{"compound": "Sr2AlO3F", "space_group": "P4/nmm", "method": "DFT-HSE06", "electronic permittivity": 3.00, "refractive index": 1.73, "birefringence": 0.015, "reflectance below the gap": 0.072, "electronic polarisability [Å³ per formula unit]": 8.74}
{"compound": "monoclinic Lu2MoO6", "space_group": "No. 15", "method": "DFT-r2SCAN", "electronic permittivity": 4.58, "ionic permittivity": 13.4, "refractive index": 2.14, "birefringence": 0.087, "reflectance below the gap": 0.132, "electronic polarisability [Å³ per formula unit]": 14.2}
{"compound": "orthorhombic Li3CrO4", "space_group": "No. 19", "method": "DFT-HSE06", "electronic permittivity": 3.06, "refractive index": 1.75, "birefringence": 0.042, "reflectance below the gap": 0.074, "electronic polarisability [Å³ per formula unit]": 8.28}
{"compound": "GaAlN2", "space_group": "Pmc21", "method": "DFT-r2SCAN", "electronic permittivity": 4.76, "ionic permittivity": 4.21, "refractive index": 2.18, "birefringence": 0.038, "reflectance below the gap": 0.138, "electronic polarisability [Å³ per formula unit]": 5.78, "measured": "Al0.5Ga0.5N (alloy, P63mc): electronic permittivity = 4.4 (film, in the basal plane, infrared ellipsometry)"}
{"compound": "Ba2Ho(BO3)2Cl", "space_group": "P21/m", "method": "DFT-HSE06", "electronic permittivity": 3.01, "refractive index": 1.73, "birefringence": 0.085, "reflectance below the gap": 0.072, "electronic polarisability [Å³ per formula unit]": 18.2}
{"compound": "orthorhombic CdSeO3", "space_group": "No. 62", "method": "DFT-r2SCAN", "electronic permittivity": 3.88, "ionic permittivity": 6.80, "refractive index": 1.97, "birefringence": 0.119, "reflectance below the gap": 0.107, "electronic polarisability [Å³ per formula unit]": 7.97}
{"compound": "orthorhombic HfWO4", "space_group": "No. 65", "method": "DFT-HSE06", "electronic permittivity": 5.17, "refractive index": 2.27, "reflectance below the gap": 0.151, "electronic polarisability [Å³ per formula unit]": 10.2}
{"compound": "trigonal AgMgRuF6", "space_group": "No. 163", "method": "DFT-HSE06", "electronic permittivity": 2.40, "refractive index": 1.55, "birefringence": 0.042, "reflectance below the gap": 0.047, "electronic polarisability [Å³ per formula unit]": 9.61}
{"compound": "hexagonal ZnMoN2", "space_group": "No. 194", "method": "DFT-r2SCAN", "electronic permittivity": 13.5, "ionic permittivity": 16.7, "refractive index": 3.67, "birefringence": 0.885, "reflectance below the gap": 0.327, "electronic polarisability [Å³ per formula unit]": 7.52}
{"compound": "tetragonal KLiSe", "space_group": "No. 129", "method": "DFT-r2SCAN", "electronic permittivity": 3.71, "ionic permittivity": 4.13, "refractive index": 1.93, "birefringence": 0.041, "reflectance below the gap": 0.100, "electronic polarisability [Å³ per formula unit]": 8.28}
{"compound": "Sr2Pd3O8", "space_group": "C2/m", "method": "DFT-HSE06", "electronic permittivity": 5.48, "refractive index": 2.34, "birefringence": 0.620, "reflectance below the gap": 0.161, "electronic polarisability [Å³ per formula unit]": 25.6}
{"compound": "tetragonal CsBr2F", "space_group": "No. 123", "method": "r2SCAN and r2SCAN+rVV10", "remark": "has imaginary modes", "electronic permittivity": 3.40, "refractive index": 1.84, "birefringence": 0.820, "reflectance below the gap": 0.088, "electronic polarisability [Å³ per formula unit]": 13.6, "highest polar longitudinal frequency [cm-1]": 298}